[DFT (r2SCAN)] hexagonal diamond (C): density = 3.518 g/cm³, mean distance to the nearest neighbour = 1.538 Å, lattice constant a = 2.505 Å, lattice constant c = 4.172 Å, mean distance from the C site to its 4 nearest neighbours = 1.544 Å; vs lab value: a = 2.49, c = 4.144 Å (diffraction); C (phase not stated): density = 3.52 g/cm³ (denser of two forms listed)
[r2SCAN+rVV10] CaPbBr4 (#12): exfoliation energy = 10.1 meV/Å², depth of a free layer's highest filled level below the vacuum's = 7.20 eV, net moment of a free layer = 0 μB per nm², theoretical excess of a free layer's least direct gap over its band gap = 0.28 eV, theoretical excess of a free layer's band gap over the crystal's = 0.31 eV
[DFT (LDA)] CaGeN2 (#33): density = 4.51 g/cm³
[DFT (PBEsol)] rock-salt SrS (Fm-3m): elastic constant C44 = 26.08 GPa, Poisson's ratio (Hill average) = 0.233, longitudinal speed of sound in a polycrystal = 5.166 km/s, transverse speed of sound in a polycrystal = 3.049 km/s, elastic Debye temperature = 336.5 K